DFT results

rhombohedral CsRb<sub>2</sub>Au<sub>3</sub>As<sub>2</sub> (No. 166) was studied in r²SCAN, where its volume per atom equals 31.2 Å³ per atom.
Within r2SCAN+rVV10, monoclinic C<sub>11</sub>H<sub>13</sub>ClN<sub>2</sub>O<sub>2</sub> (No. 4) is found to have a volume per atom of 9.5 Å³ per atom.
triclinic ZnSnF<sub>4</sub> (No. 2) was studied in r2SCAN+rVV10, where its volume per atom equals 13.2 Å³ per atom.
Within r²SCAN, monoclinic Ca<sub>2</sub>InSbO<sub>6</sub> (No. 12) ((100)-plane biaxial strain: -0.8%) is found to have a volume per atom of 12.5 Å³ per atom.
Within mBEEF, B1 BaS is found to have a volume per atom of 33.5 Å³ per atom. In the lab, it shows a volume of 32.58 Å³/atom (diffraction).
Within r²SCAN, cubic La<sub>6</sub>CoPb<sub>2</sub> (No. 225) is found to have a volume per atom of 31.6 Å³ per atom.
orthorhombic Nb<sub>6</sub>VAl (No. 65) was studied in TM, where its volume per atom equals 17.0 Å³ per atom.
tetragonal Sn<sub>3</sub>Si<sub>7</sub> (No. 119) (ε_[110] = +1.5%, uniaxial) was studied in SevenNet-l3i5 (machine-learned potential), where its volume per atom equals 24.6 Å³ per atom.
C24H10N2Na2O18Zn4 (C2/m) was studied in r2SCAN+rVV10, where its volume per atom equals 10.8 Å³ per atom.
Within r²SCAN, orthorhombic CuSbS (No. 62) is found to have a volume per atom of 22.5 Å³ per atom.
Within r2SCAN+rVV10, Y8SbTe4Se3 (R-3m) is found to have a volume per atom of 27.1 Å³ per atom.
Within r²SCAN, alpha-MgH<sub>2</sub> (at 4.5 GPa) is found to have a volume per atom of 9.2 Å³ per atom. Experimentally, MgH2 (P42/mnm) at ambient pressure has a volume of 10.27 Å³/atom (diffraction).
orthorhombic Mg<sub>2</sub>Mn<sub>2</sub>SiGe (No. 74) was studied in GGA-PBEsol (remark: not the ground state), where its volume per atom equals 15.4 Å³ per atom.
Cd3MgS3Se (Amm2) was studied in r²SCAN, where its volume per atom equals 25.6 Å³ per atom.
Within r2SCANh, orthorhombic Be<sub>11</sub>PtSe<sub>12</sub> (No. 53) is found to have a volume per atom of 17.9 Å³ per atom.
Within PET-MAD-S 1.6 (machine-learned potential), tetragonal BeCdGe<sub>2</sub>As<sub>4</sub> (No. 82) is found to have a volume per atom of 22.5 Å³ per atom.
Within r2SCAN+U+rVV10, monoclinic MoI<sub>3</sub> (No. 11) is found to have a volume per atom of 37.6 Å³ per atom.
orthorhombic MgAgGa<sub>6</sub> (No. 65) was studied in r²SCAN, where its volume per atom equals 18.2 Å³ per atom.
Within r²SCAN, orthorhombic BaYCu<sub>10</sub> (No. 47) is found to have a volume per atom of 15.6 Å³ per atom.
hexagonal H (No. 194) (at 2 GPa) was studied in PET-MAD-S 1.6+D3(BJ) (machine-learned potential), where its volume per atom equals 7.4 Å³ per atom.
hexagonal Y<sub>2</sub>ZnAl<sub>3</sub> (No. 194) was studied in HSE06, where its volume per atom equals 20.1 Å³ per atom.
tetragonal Ir<sub>4</sub>Cu<sub>3</sub>Al (No. 139) was studied in OFR2, where its volume per atom equals 12.9 Å³ per atom.
Within r²SCAN, cubic ScNb<sub>2</sub>Pd (No. 216) is found to have a volume per atom of 17.6 Å³ per atom.
monoclinic La<sub>2</sub>CoRhO<sub>6</sub> (No. 14) was studied in r2SCAN+U, where its volume per atom equals 12.4 Å³ per atom.